Calculated properties

In experiments on BaSnO3 (cubic perovskite, Pm-3m), the smallest direct gap is 3.57 eV (single crystal, 300 K, STEM-EELS). In experiments on BaSnO3 (perovskite, Pm-3m), the band gap is 3.1 eV. At the HSE06 hybrid DFT level, barium metastannate in R-3m, rhombohedral shows a calculated least direct gap of 4.10 eV, a calculated band gap with spin-orbit coupling of 3.97 eV and a calculated least direct gap with spin-orbit coupling of 4.09 eV. According to HSE06 hybrid DFT, Ba2YGaS5 in P-1 has a calculated least direct gap of 3.25 eV and a calculated band gap with spin-orbit coupling of 2.97 eV. According to r²SCAN+rVV10, GaPBr in R-3m, rhombohedral has a calculated least direct gap of 1.01 eV. At the HSE06 hybrid DFT level, KCeAuS3 in Cmcm shows a calculated least direct gap of 1.95 eV, a calculated band gap with spin-orbit coupling of 1.64 eV and a calculated least direct gap with spin-orbit coupling of 1.77 eV. At the r²SCAN+rVV10 level, InPuCl5 in C2/c shows a calculated least direct gap of 0.57 eV and a calculated band gap with spin-orbit coupling of 0.55 eV. At the HSE06 hybrid DFT level, Cs3SrNi2F9 in P-3m1 shows a calculated least direct gap of 6.44 eV. When Sr2WO5 (Pna21) is measured, the band gap is 4.0 eV (powder, UV-vis diffuse reflectance). According to HSE06 hybrid DFT, Sr2WO5 in Pnma has a calculated least direct gap of 4.37 eV, a calculated band gap with spin-orbit coupling of 4.32 eV and a calculated least direct gap with spin-orbit coupling of 4.34 eV. At the GW (G0W0 from HSE06) level, cubic germanium(II) telluride shows a calculated least direct gap of 0.37 eV, a quasiparticle weight at valence top of 0.78 and a quasiparticle weight at conduction bottom of 0.78.